First-principles data

formula & symmetry & system & method & remark & result & experiment \\
\hline
MnVO4 & Imma & at 300 K & r2SCAN+U & - & 100 × F_cubic/F_harmonic at classical thermal displacements 14; percentage share of four-phonon interactions in the scattering of heat-conducting phonons 10; coherence contribution to lattice thermal conductivity in percent 4 & - \\
Ca3Ga2Si3 & Cmcm & - & r2SCAN & - & Bader volume averaged over Ca sites 14.6 Å^3; Bader volume averaged over Ga sites 24.0 Å^3; Bader volume averaged over Si sites 28.2 Å^3 & - \\
Na2CrH2F8 & C2/m & - & r2SCAN+U & - & elastic stiffness C46 -5.9 GPa & - \\
SrGe3Si & I4mm & - & HISS & - & wavenumber of the lowest-lying optical phonon at the Brillouin zone centre (negative if imaginary) 83.19 cm^-1 & - \\
monoclinic K₂RuCl₂F₄ & C2/m & - & r2SCAN & - & average volume per atom 21.8 Å³/atom & - \\
CuC10N4H4S4Cl2 & P-1 & - & r2SCAN with spin–orbit coupling & - & orbital magnetic moment of copper with spins along [0.34 1 0.84] 0.021 Bohr magnetons; orbital magnetic moment of copper with spins along [1 0.47 −0.25] 0.024 Bohr magnetons & - \\
orthorhombic Ca₂PdCuN₂ & Pmmm & - & PBEsol & doubtful: it relaxed to a cell whose proportions differ from the given one's by over 8% & ΔH_f -0.61 eV/atom & - \\
BaVO3 & Pm-3m & - & r2SCAN+U & - & absolute Raman efficiency of the dominant peak 0 ×10⁻⁹ per cm per sr; total Raman efficiency S_tot 0 ×10⁻⁹ per cm per sr & - \\
monoclinic Rb₂(NH₃)₂C₂ & C2/m & - & r2SCAN & - & maximum phonon frequency 3320 cm^-1; first moment of the normalized phonon density of states 1011 cm^-1; Debye temp. (from avg. phonon frequency) 1940 K; largest frequency gap in the phonon band structure 1279 cm^-1; zero-point vibrational energy 188.1 meV per atom; specific heat at constant volume at 298 K 0.715 kJ/(kg K) & - \\
GaH2Br5 & P1 & - & r2SCAN+rVV10 & - & average volume per atom 26.6 Å³/atom & - \\
Mn3GeC & Pm-3m & - & r2SCAN & - & ε_2^inter(0.5 eV) 49; ε_2^inter(0.75 eV) 37; ε_2^inter(1 eV) 56; ε_2^inter(1.25 eV) 40; ε_2^inter(1.5 eV) 27; ε_2^inter(2 eV) 19 & - \\
triclinic Y₂V₂O₇ & P-1 & - & r2SCAN+U & - & density of states effective mass for electrons 5.0 m_e; conduction band effective density of states N_c at 300 K 2.8e+20 per cm³; energy difference from the first conduction band to the next with the same spin 0.01 eV; spin splitting between the conduction band edges 0.48 eV; valence-band hole effective mass 6.4 m_e; density of states effective mass of holes 6.3 m_e & - \\
trigonal GaAl₂N₃ & P-3m1 & - & HSE06+BSE & - & BSE refractive index at 589 nm 2.497 & GaAl2N3 (alloy, P63mc): refractive index 2.174 (film, in the basal plane, prism coupling at 632.8 nm) \\
orthorhombic CaAuZn₂Ga & Imm2 & - & r2SCAN & - & color coordinate L* 88; CIELAB a* (+ red, − green) -1; CIE b* 6; C* 6 & - \\
hexagonal Ti₂IrAuAl₂ & P-6m2 & - & r2SCAN & - & net spin moment 0.00 μB/atom & - \\
Sc4NiGa & P21/m & - & r2SCAN & - & net spin moment 0.00 μB/atom & - \\
hexagonal Nb₄GaC₂Sb & P-6m2 & - & r2SCAN & - & unscreened free-carrier plasma energy ħω_p 4.23 eV; minimum Drude plasma frequency over polarization directions 2.54 eV; energy of the lowest plasmon mode 20.46 eV; percentage of solar radiation absorbed by an opaque slab 42 %; visible light transmittance of a 10 nm film 22 %; hyperbolic spectral bandwidth Δ(ħω) 0.00 eV & - \\
cubic HfN(100)/tetragonal LiOH(001) junction & - & - & r2SCAN+rVV10 & this method failed a lab check: work of separation & work of separation (WoS) 0.57 J/m2 & - \\
trigonal CoPd₂Te₆ & P-31m & - & r2SCAN+rVV10 & - & bare plasma frequency ω_pl 4.31 eV; rms electron group velocity at E_F 7.17 ×10⁵ m/s; ρ_0 × λ 20.6 ×10⁻¹⁶ Ω m²; ħω_p,min 3.80 eV; ω_p,max 4.55 eV; product of bulk resistivity and mean free path (ρ_0λ) along the optimal axis 18.9 ×10⁻¹⁶ Ω m² & - \\
monoclinic KCdVCl₆ & Cc & - & r2SCAN+U+rVV10 & - & energy above the convex hull 21 meV per atom; volumetric mass density 2.82 g/cc & - \\
SrTeSe3 & Pnma & - & r2SCAN+rVV10 & - & bulk elastic modulus 50 GPa & - \\
cubic Ni & Im-3m & - & PBEsol & - & D(E) averaged from about 0.2 eV below to about 0.2 eV above E_F 1.797 states/eV per atom; avg. Fermi velocity v_F 2.512 10⁵ m/s; near-E_F spin polarization -60.01 %; maximum spin magnetic moment on a single atom 0.540 Bohr magnetons & Ni (Fm-3m): ordered moment 0.62 μB (for Ni, neutron scattering) \\
cubic CaSe(100) deposited on monoclinic As₂Se₃(010) & - & - & r2SCAN+rVV10 with HSE06 band edges & - & E_v(CaSe) - E_v(As₂Se₃) 0.266 eV; E_c(CaSe) - E_c(As₂Se₃) 1.15 eV & - \\
non-crystalline Al₂₁.₈Si₁₅.₂O₆₃ & - & - & HSE06 & a learned potential made the glass & theoretical E_g (with band tails) 5.581 eV & - \\